First-principles data

Task: estimate the Stillinger-Weber (force field) result for Cd2Hg5Te7 (space group R3m).
Answer: lowest zone-center optical phonon frequency (negative if imaginary) 17.01 cm-1

Q: What does r2SCAN+U shifted to the HSE06 gap give for CsV(SO4)2 (space group P-3)?
A: The direct optical absorption onset E_onset at 1 μm⁻¹ is 3.47 eV, the theoretical absorption edge offset above Eg is 0.24 eV, the direct optical absorption onset E_onset at 10 μm⁻¹ is 5.03 eV, the linear absorption coefficient (direct transitions, 589 nm) is 0.00 per μm and the maximum theoretical PV efficiency for a 0.5-micrometer-thick absorber (direct absorption only) is 1.0 %.

Task: estimate the DFT-r2SCAN result for Sc5Y3N8 (space group R-3m).
Answer: lowest zone-center optical phonon frequency (negative if imaginary) 73.34 cm-1, lattice thermal conductivity at 300 K, averaged over x, y and z 13.78 W m⁻¹ K⁻¹, basal-plane (⊥ c) lattice thermal conductivity at T = 300 K 14.70 W m⁻¹ K⁻¹, c-axis lattice thermal conductivity at 300 K 11.92 W m⁻¹ K⁻¹ and isotropic average of the lattice thermal conductivity tensor at 300 K in the absence of isotopic disorder 13.78 W m⁻¹ K⁻¹

Q: What does r2SCAN+rVV10 give for PdSb2S4 (space group P21/c)?
A: The second-order elastic constant C44 is 30.4 GPa, the second-order elastic constant C55 is 14.8 GPa, the second-order elastic constant C66 is 11.2 GPa, the second-order elastic constant C15 is -2.0 GPa, the second-order elastic constant C25 is 10.0 GPa and the second-order elastic constant C35 is -14.5 GPa.

Q: What does PBEsol+DMFT give for NbMo3Se7Te (space group P3m1) (+2% biaxial strain in the (0001) plane, other dimensions held)?
A: The theoretical E_gap is 0.00 eV.

Q: What does DFT-r2SCAN give for YCuZn2 (space group Cmcm)?
A: The L* (CIELAB colour) is 79, the CIELAB a* (+ red, − green) is 2, the CIE b* is -3 and the CIELAB chroma C* is 4.

Task: estimate the r2SCAN+U and HSE06 result for BaMgNiF6 (space group P-31c).
Answer: static εr 6.8

Task: estimate the DFT-r2SCAN result for La2Mo2O9 (LAMOX) (space group P1).
Answer: ν of the strongest IR band 752 cm-1, IR intensity of the most intense mode 816 km/mol, sum of IR intensities 13358 km/mol and highest LO frequency of the IR-active modes 964 cm-1

Q: What does DFT-r2SCAN give for Mg2In (space group P-62m)?
A: The root-mean-square Fermi velocity is 0.99 ×10⁶ m/s, the ħω_ln is 11 meV, the root-mean-square phonon energy ħω_2 weighted by electron–phonon coupling is 16 meV, the EPC constant λ × second moment of the phonon energy ⟨ω²⟩ is 100 meV², the phonon energy at which the cumulative electron-phonon coupling λ(ω) reaches half its total is 9.5 meV and the high-energy cut-off of the phonon spectrum is 30 meV.

Task: estimate the DFT-HSE06 result for Hf3NbS8 (space group R-3m).
Answer: max. abs. magnetic moment per Nb atom (within atomic spheres) 0.56 μ_B

Q: What does DFT-r2SCAN give for Ca3Zr4TaN8 (space group R-3m)?
A: The difference in %R between polarizations (λ = 555 nm) is 2 points.

Q: What does r2SCAN+rVV10 give for Ti5TaAl2C4 (space group P-3m1)?
A: The density of states N(E) averaged over approximately EF ± 0.4 eV is 0.327 states/eV per atom.

Q: What does DFT-r2SCAN give for Li9Al4 (space group C2/m)?
A: The shortest Al–Al distance is 2.68 Å, the shortest Li–Li distance is 2.68 Å and the nearest-neighbour bond length d(Li–Al) is 2.71 Å.

Task: estimate the DFT-r2SCAN result for the (110) surface of Mg2ZnSe2S (space group Cmc21).
Answer: surface formation energy 0.48 J/m²

Task: estimate the r2SCAN+rVV10 result for Ac2BiN (space group P4/nmm).
Answer: E_form -1.41 eV per atom

Q: What does DFT-r2SCAN give for Ca2CuAlO5 (space group Ima2)?
A: The mean on-site force constant Φii of Ca is 133 N/m, the mean on-site force constant Φii of Cu is 291 N/m, the mean on-site force constant Φii of Al is 434 N/m and the mean on-site force constant Φii of O is 193 N/m.

Experimentally, BiInO3 (Pnma) has a static permittivity of 45 (film, impedance analyser).
Task: estimate the DFT-PBEsol result for perovskite bismuth indate (space group Pna21).
Answer: static εr 35.6

Q: What does DFT-r2SCAN give for Ti4GaC3 (space group P63/mmc)?
A: The product λ⟨ω²⟩ of EPC constant and mean square phonon frequency in r2SCAN, with any SOC correction is 318 meV² and the α²F-weighted log-average phonon energy from r2SCAN, including any correction for SOC is 24.8 meV.

Q: What does r2SCAN+rVV10 give for Y4GaTe2Se (space group P2/m)?
A: The Bader volume averaged over Y sites is 16.9 Å^3, the Bader volume averaged over Ga sites is 35.1 Å^3, the Bader volume averaged over Te sites is 40.2 Å^3 and the Bader volume averaged over Se sites is 32.9 Å^3.

Q: What does DFT-r2SCAN give for Mg2GaAs (space group Cm)?
A: The wavelength of the reflectance dip is 490 nm and the reflectance at the dip is 39 %.

Q: What does r2SCAN with spin–orbit coupling give for holes in the valence band of Rb2SrCr2O8 (space group R-3m)?
A: The Seebeck coefficient at 600 K and a carrier concentration of 1e+18 cm⁻³ is 786 μV/K, the Seebeck coefficient at 600 K and a carrier concentration of 1e+19 cm⁻³ is 588 μV/K, the Seebeck coefficient at 600 K and a carrier concentration of 1e+20 cm⁻³ is 390 μV/K and the Seebeck coefficient at 600 K and a carrier concentration of 1e+21 cm⁻³ is 200 μV/K.

Task: estimate the AK13 result for Mg2GeSiAs4 (space group I-4).
Answer: theoretical E_gap 1.95 eV

Task: estimate the DFT-r2SCAN result for La2Au3ZnIn4 (space group P-4m2).
Answer: Bader volume averaged over La sites 24.5 Å^3, Bader volume averaged over Au sites 27.9 Å^3, Bader volume averaged over Zn sites 18.8 Å^3 and Bader volume averaged over In sites 21.8 Å^3

Q: What does r2SCAN with HSE06 band edges give for Cl on O's site in La3AlO6 (space group Cmc21) (site 4a at 0 0.45 0.69) (remark: further charges may be stable)?
A: The free-to-bound emission linewidth at 300 K (hole capture in charge state -1) is 0.65 eV.